Calculated properties

Ta$_3$VO$_6$ in R$\bar{3}$, #148
functional: DFT-PBE
highest magnetic moment on any atom: 1.10 μ_B
magnetization: 0.09 T
unsigned degree of spin polarisation at E$_F$: 81 %
energy gain of the FM state over the most stable alternative spin configuration: 4 meV per magnetic atom

B1 strontium selenide, (001) in-plane biaxial strain of +1.5%
functional: DFT-PBEsol
remark: without LO-TO splitting
ω$_{max}$(Γ): 143 cm⁻¹
experiment: unstrained SrSe (Fm-3m): zone-centre TO phonon 141 cm⁻¹

Li$_3$Sc$_2$S$_4$Cl in R$\bar{3}$m, #166
functional: DFT (r2SCAN)
V/N: 17.7 Å^3/atom

LiAl$_3$CO$_3$ in Cmc2$_1$, #36
functional: r2SCAN, averaged at 300 K
average effective mass of holes: 3.83 m_0

KLaS$_2$ (potassium lanthanum sulfide) in R$\bar{3}$m, #166
functional: r2SCAN+rVV10
ρ: 3.51 g/cc
decomposition energy ΔE$_d$ (compound minus competing phases): -108 meV atom⁻¹
energy of cohesion: 5.03 eV per atom

CsRbBr$_6$ in P2$_1$, #4
functional: r2SCAN with independent particles and HSE06's gap, at long wavelengths
static birefringence Δn (IPA): 0.803
zero-frequency IPA refractive index n(0): 2.02

LiCuTeI$_6$ in R3, #146
functional: r2SCAN+rVV10
lightest principal electron mass: 1.59 m_0
electron effective mass in the heaviest direction: 2.92 m_0
electron density-of-states effective mass: 7.23 m_0
interband spacing to the next-higher band at the electron band edge: 0.22 eV
closest approach in energy of the next band to the lowest conduction band in the vicinity of the CBM: 0.03 eV
minimum eigenvalue of the hole effective-mass tensor: 1.38 m_0

SrPd$_9$P$_3$Te$_2$ in P6$_3$/mmc, #194
functional: DFT (r2SCAN)
theoretical electronic band gap: 0.00 eV

MgMn6Sn4As2 in P6/mmm
functional: DFT (r2SCAN)
highest magnetic moment on any atom: 3.85 μ_B
magnetization: 0.00 T
unsigned degree of spin polarisation at E$_F$: 0.0 %
energy gain of the FM state over the most stable alternative spin configuration: -63 meV per magnetic atom

CaHI (calcium hydride iodide) in P4/nmm, #129
functional: DFT (r2SCAN)
m$_e$*: 0.50 m_0

Sn$_2$TaO$_2$F$_5$ in P$\bar{1}$, #2
functional: the learned potential PET-MAD, at its own relaxed structure and not DFT's
MLIP equilibrium volume V$_0$: 19.55 Å^3/atom
ΔE$_f$ (MLIP-only relaxation): -2.695 eV per atom
energy above hull (E$_{hull}$) from relaxation with only a machine learning interatomic potential: 48 meV atom⁻¹

rocksalt europium sulfide
functional: DFT-PBE
highest magnetic moment on any atom: 6.72 μ_B
magnetization: 1.62 T
unsigned degree of spin polarisation at E$_F$: 81 %
energy gain of the FM state over the most stable alternative spin configuration: 25 meV per magnetic atom
experiment: saturation magnetisation 1.488 T (low temperature, T to 0 K)

YTl in R$\bar{3}$m, #166
functional: optB88-vdW
mean density of states in a window of roughly ±0.4 eV centred on E$_F$: 0.715 states/eV per atom

3C-gallium phosphide, (001) in-plane biaxial strain of -2.4%
functional: SCAN
m$_e$*: 0.31 m_0
experiment: GaP (F-43m): electron mass 0.25 m_e (n-type, cyclotron mass, B along [100], pulsed-field cyclotron resonance)

Ti2MoCN2 in I4/mmm
functional: DFT (LDA)
V/N: 9.4 Å^3/atom

beta-zirconium nitride iodide
functional: vdW-DF3-opt2
interlayer sliding barrier: 1.07 meV/Å^2
barrier height for layer gliding (at the higher-barrier gap where there are two): 1.07 meV/Å^2

hcp cadmium in P6$_3$/mmc, #194
functional: DFT-PBEsol
V/N: 20.9 Å^3/atom
experiment: volume 21.59 Å³/atom (diffraction)

ThOs in Pm$\bar{3}$m, #221
functional: DFT (r2SCAN)
ρ: 15.49 g/cc
decomposition energy ΔE$_d$ (compound minus competing phases): 208 meV atom⁻¹
energy of cohesion: 7.14 eV per atom
density of states at the Fermi energy: 0.31 per eV per atom

Li$_4$Ti$_3$O$_8$ in C2, #5
functional: r2SCAN+U
ρ: 3.46 g/cc
decomposition energy ΔE$_d$ (compound minus competing phases): 15 meV atom⁻¹

WS$_2$Cl$_2$ in C2/m, #12
functional: hybrid DFT (HSE06)
theoretical electronic band gap: 1.88 eV

CrCl$_2$F in Immm, #71
functional: DFT-PBEsol
energy width W of the d bands nearest the Fermi level: 1.26 eV
largest hopping integral in the frontier d bands: 0.168 eV
energy spread of the frontier d-orbital levels: 0.19 eV

2H-WS2 in P63/mmc, sheet, 2 layers
functional: PBE0@PBE
theoretical minimum direct energy gap: 3.012 eV
experiment: bulk WS2 (P63/mmc): smallest direct gap 2.0 eV (300 K, A exciton transition energy, exciton binding not added)

RbVF$_3$ in Pm$\bar{3}$m, #221
functional: DFT (r2SCAN)
ρ: 4.40 g/cc
energy of cohesion: 4.71 eV per atom

RuPtNi$_2$Si$_4$ in Pm, #6
functional: MACE-MPA-0 (machine-learned potential)
compression modulus: 177 GPa

La$_4$BiSb$_3$ in Pm$\bar{3}$m, #221
functional: SCAN
remark: doubtful: it includes the strain energy of another functional's geometry
formation energy per atom: -1.37 eV per atom

Mo$_2$AlSi$_3$ in P4mm, #99
functional: phonons alone in r2SCAN, at 300 K
electronic mean free path ℓ at T = 300 K calculated with r²SCAN: 6.0 nm

AgAu$_3$ in P$\bar{3}$m1, #164
functional: SevenNet-0 (machine-learned potential)
formation energy per atom: -0.02 eV per atom

zincblende gallium nitride in F$\bar{4}$3m, #216
functional: DFT-PBEsol
m$_h$* (harmonic average over directions): 0.353 m_0
G$_{VRH}$: 106.4 GPa
Hill Young's modulus E$_H$: 268.5 GPa
elastic tensor component C$_{11}$: 270.1 GPa
elastic tensor component C$_{12}$: 146.8 GPa
elastic tensor component C$_{44}$: 153.3 GPa
experiment: C11 285 GPa (4.7 K, picosecond acoustics); GaN (F-43m): Young's modulus 293 GPa (film, Berkovich nanoindentation), C12 149 GPa (film, 515 nm, 295 K, surface Brillouin scattering), C44 157.7 GPa (film, 515 nm, 295 K, surface Brillouin scattering); GaN (phase not stated): hole mass 0.6 m_e (4 K); GaN (wurtzite, P63mc): shear modulus 121 GPa (single crystal, indentation)

NaGaSn$_5$ in C2, #5
functional: DFT (r2SCAN)
theoretical min. direct gap: 0.82 eV

YPd$_2$O$_4$ in I4$_1$/a, #88
functional: DFT (r2SCAN)
V/N: 11.8 Å^3/atom

Li$_5$Ni$_2$O$_2$F$_5$ in I4/mmm, #139
functional: r2SCAN+U
V/N: 8.5 Å^3/atom

VO (vanadium monoxide) in Pmmn, #59
functional: hybrid DFT (HSE06)
magnetic moment: 0.00 μ_B/atom